First-principles data

In experiments on CoTiO3 (R-3), the formation enthalpy is -1208 kJ/mol (298 K, Kubaschewski's thermochemical tables). optB86b-vdW gives ilmenite-type CoTiO₃ an energy of formation of -2.25 eV per atom.
r2SCAN+rVV10 predicts that C9H12N2O2S (P21) has an electron mass (along b) of 1.8 m_e and an electron mass (along a) of 2.4 m_e.